DFT (PBEsol) predicts that fluorite CaF2 (+2% (111) biaxial strain) has a lowest zone-centre optic mode frequency (negative when imaginary) of 226.4 cm-1, an average κL at 300 K of 6.922 W/m·K, a κph(300 K) perpendicular to the c axis of 6.460 W/m·K, a lattice thermal conductivity in the c direction at 300 K of 7.846 W/m·K and a direction-averaged lattice contribution to the thermal conductivity at 300 K with every element isotopically pure of 6.947 W/m·K. When unstrained CaF2 (Fm-3m) is measured, the thermal conductivity is 9.2 W/(m K) (295 K). When unstrained CaF2 (cubic, Fm-3m) is measured, the thermal conductivity is 10 W/(m K). When unstrained CaF2 (fluorite, Fm-3m) is measured, the thermal conductivity is 9.71 W/(m K). PET-OMAD-S (machine-learned potential) predicts that MgCN2 (R-3m) has a lowest zone-centre optic mode frequency (negative when imaginary) of 240.1 cm-1.